DFT results

Pb₃S₂Se [No. 15], under biaxial strain of -0.8% in the (001) plane by DFT (LDA) -> elastic strain energy 0.625 meV atom⁻¹, direction-averaged in-plane stress σ_ip (positive for tension) -0.515 GPa
ZnRhSr [No. 74] by DFT-PBEsol -> polycrystalline longitudinal elastic wave velocity v_l 4.031 km s⁻¹, transverse elastic wave velocity in the polycrystal 1.993 km s⁻¹, Debye temperature from elastic constants 249.4 K
AgTeO₃ [No. 11] by SevenNet-0 (machine-learned potential) -> E_form -0.76 eV per atom
rock-salt NaCl [No. 225], under biaxial strain of +1.6% in the (110) plane by WC -> calculated E_g (direct) 4.921 eV; vs experiment: unstrained NaCl (Fm-3m): band gap = 9.0 eV (approximate value)
SrGdMnGaO6 [P21] by r2SCAN+U -> shear modulus G 96 GPa, Young's modulus (Y) 246 GPa
C₁₄H₁₆F₅N₃O [No. 2] by r2SCAN+rVV10 -> energy above the ground-state hull 389 meV atom⁻¹, cohesive energy 4.61 eV per atom, crystallographic density D_x 1.54 g/cm³
HgMgS₂ [No. 160], at 4 gigapascals by GLLB-SC -> calculated electronic band gap 1.99 eV
BiICl₄ [No. 15] by r2SCAN+rVV10 shifted to the HSE06 gap -> n_∞ 2.11, electronic part of the relative permittivity (ε_el) 4.47, refractive index n (λ = 589 nm) 2.22, Δn (long-wavelength limit) 0.423, birefringence (λ = 589 nm) 0.502, ν_d 13
chalcopyrite InAgS₂ [No. 122] by WC -> E_form -0.48 eV per atom
CuBi₂O₄ [No. 139] by hybrid DFT (HSE06) -> largest sphere-integrated Cu moment magnitude 0.66 Bohr magnetons; vs experiment: CuBi2O4 (P4/ncc): ordered moment = 0.85 μB (for Cu, by neutron diffraction)
Ca3Mg4Pd4 [Immm] by DFT (r2SCAN) -> mean atoms-in-molecules (AIM) charge on Ca 1.36 e, mean atoms-in-molecules (AIM) charge on Mg 1.38 e, mean atoms-in-molecules (AIM) charge on Pd -2.40 e
PtIrVTa [No. 47] by DFT (r2SCAN) -> number of 5d electrons per tantalum atom in filled states 4.0, centre of gravity of the occupied Ta 5d states with respect to the Fermi energy -3.24 eV, number of 3d electrons per vanadium atom in filled states 3.8, centre of gravity of the occupied V 3d states with respect to the Fermi energy -1.98 eV, number of 5d electrons per iridium atom in filled states 7.9, centre of gravity of the occupied Ir 5d states with respect to the Fermi energy -3.51 eV
IrNi₃Sc₂Ge₄ [No. 115] by DFT (r2SCAN) (remark: metallic, and in good metals electrons carry most of the heat) -> ratio of bulk to shear moduli (K/G) 2.93, longitudinal sound velocity v_L 5.21 km s⁻¹, transverse elastic wave velocity v_t 2.52 km s⁻¹, mean sound speed 2.83 km s⁻¹, T_D 341 K, minimum lattice thermal conductivity 0.93 W m⁻¹ K⁻¹
tetragonal Nb₄O₅(100)/cubic ZnS(110) interface by r2SCAN+rVV10 (remark: this method failed a lab check: work of separation) -> work of separation per unit area 1.62 J/m2
Ta₃Zr₃Si₄ [No. 38] by MS1 -> DOS near E_F (about ±0.2 eV) 0.319 states/eV per atom
InCoNaF₆ [No. 163] by hybrid DFT (HSE06) -> calculated electronic band gap 4.38 eV